1. Ni(110) [Fm-3m]/GeO2(10-11) [P3121] junction: r2SCAN+rVV10 (remark: this method failed a lab check: work of separation) work of separation 2.00 J m⁻²
2. orthorhombic Ba2Y3Si2O8F5 [Pba2, #32]: r2SCAN shifted to the HSE06 gap long-wavelength limit of the optical refractive index n∞ 1.68, high-frequency dielectric constant ε∞ 2.81, real refractive index (589 nm) 1.69, long-wavelength refractive-index anisotropy 0.024, optical birefringence at 589 nm 0.025, Abbe no. 68
3. KNaTe [Pnma], Ba on K's site: HSE06 (remark: further charges may be stable) (+/0) charge transition level above the VBM 2.84 eV, (+/0) charge transition level below the CBM 0.06 eV
4. Tl2GeSe3 [P-1]: r2SCAN+rVV10 electron effective mass me* at 5° to [01−1] 0.37 m_e, electron effective mass at 19° from the normal to the bc plane 0.64 m_e, electron effective mass me* at 6° to [1−1−1] 0.89 m_e
5. orthorhombic BaZn2(BO3)2 [P212121, #19], holes: r2SCAN+SOC (remark: The holes are so heavy that they may hop rather than move in bands, which the calculation assumes) absolute Seebeck coefficient S(T = 300 K) at doping level N = 1e+18 cm⁻³ 826 uV/K, absolute Seebeck coefficient S(T = 300 K) at doping level N = 1e+19 cm⁻³ 627 uV/K, absolute Seebeck coefficient S(T = 300 K) at doping level N = 1e+20 cm⁻³ 429 uV/K, absolute Seebeck coefficient S(T = 300 K) at doping level N = 1e+21 cm⁻³ 230 uV/K
6. interface between Tc3Co and a-HfO2: r²SCAN (remark: a learned potential made the glass) separated-electrode WF 4.277 eV, unrelaxed work of separation 2.499 J m⁻²
7. Sr2Zr7O16 [R-3]: r²SCAN total magnetic moment per atom 0.00 μB/atom
8. (311)-oriented cubic nickel disilicide surface [Fm-3m, #225], without spin polarization: PBEsol surface energy σ 1.52 J m⁻²
9. L10 VPt, +2% uniaxial deformation along [001], cell otherwise fixed: r²SCAN mean nearest-neighbor separation 2.684 Å, min. Pt–1NN distance 2.684 Å, largest Pt–ligand distance in the first coordination shell 2.744 Å
10. rhombohedral BaSn(BO3)2 [R-3, #148]: r²SCAN electron effective mass 0.69 m_e
11. monoclinic RbK3In2Br6 [C2/m, #12]: r2SCAN+rVV10 electron DOS effective mass 0.65 m_e, Nc at room temperature 1.3e+19 per cm³, spacing of the two lowest CBs 0.12 eV, effective mass (holes) 5.3 m_e, hole density-of-states effective mass 7.5 m_e, effective density of states at the valence band edge at room temperature 5.2e+20 per cm³
12. tetragonal MgNb5O8 [P4/m, #83]: r²SCAN plasma energy ħω_p 2.41 eV, Fermi velocity vF (rms) 4.57 ×10⁵ m/s, ρ0 × λ 40.4 ×10⁻¹⁶ Ω m², minimum plasma energy ħω_p 2.25 eV, plasma frequency along the direction where it is highest 2.71 eV, best-axis ρλ 37.2 ×10⁻¹⁶ Ω m²
13. orthorhombic Cu8Ag [Immm, #71]: r²SCAN EFG Vzz (Ag) 2.55 ×10²¹ V/m², Ag-site field-gradient asymmetry parameter 0.22
14. tetragonal RuFe3Zn4 [P4/mmm, #123], lattice parameters set to RuFe3Al4 values: PBEsol+DMFT largest local d moment surviving at long times in the paramagnet 1.802 Bohr magnetons, maximum equal-time d-shell moment 2.256 Bohr magnetons, quasiparticle mass renormalization 3.599
15. rhombohedral (S8)3(AsBr3) [R3m, #160]: r2SCAN+rVV10 EFG Vzz (As) -15.1 ×10²¹ V/m², As-site field-gradient asymmetry parameter 0.00, unsigned quadrupole coupling constant (QCC) of As 113 MHz, highest As NQR frequency 56.7 MHz, EFG Vzz (Br) 55.3 ×10²¹ V/m², Br-site field-gradient asymmetry parameter 0.00
16. rhombohedral ZnScS2 [R-3m, #166]: PBEsol E_form -1.22 eV atom⁻¹
17. orthorhombic Y2CuTe [Cmcm, #63]: r²SCAN a-axis lattice constant 4.096 Å, b-axis lattice constant 22.77 Å, length of lattice vector c 4.382 Å, density 5.996 g/cm3, mean nearest-neighbor separation 2.898 Å, minimum distance between any two atoms 2.662 Å
18. amorphous Al0.6La0.4O1.5 on 4H-SiC: r2SCAN with hybrid band edges (remark: a learned potential made the glass) VBO (4H-SiC − Al0.6La0.4O1.5) 2.179 eV
19. monoclinic Cs4AgAuSb2 [C2/m, #12]: r2SCAN+rVV10 EFG Vzz (Sb) -13.1 ×10²¹ V/m², Sb-site field-gradient asymmetry parameter 0.61, unsigned quadrupole coupling constant (QCC) of Sb 172 MHz, highest Sb NQR frequency 48.5 MHz
20. tetragonal Zr2V2GeSi [P4mm, #99]: r²SCAN density 6.425 g/cm3, mean nearest-neighbor separation 2.620 Å, a-axis lattice constant 3.697 Å, length of lattice vector c 7.283 Å, mean nearest-neighbour (NN) distance of zirconium for a coordination number of 5 2.770 Å
21. tetragonal Nb3W4Mo [P4/mmm, #123], V_Nb[0] defect (site 2 of 2), 32-atom supercell, elemental reference states: r²SCAN E_f 5.15 eV
22. (130)-oriented orthorhombic TiFe5 surface [Cmmm, #65]: r²SCAN surface energy σ 2.53 J m⁻²
23. demicheleite-(I) (bismuth sulfide iodide): LDA theoretical smallest direct gap 1.59 eV; vs observed: smallest direct gap 1.63 eV (room-temperature photoluminescence peak)
24. monoclinic Mn2(SO4)(OH)2 [C2/c, #15]: r2SCAN+U electron effective mass 0.50 m_e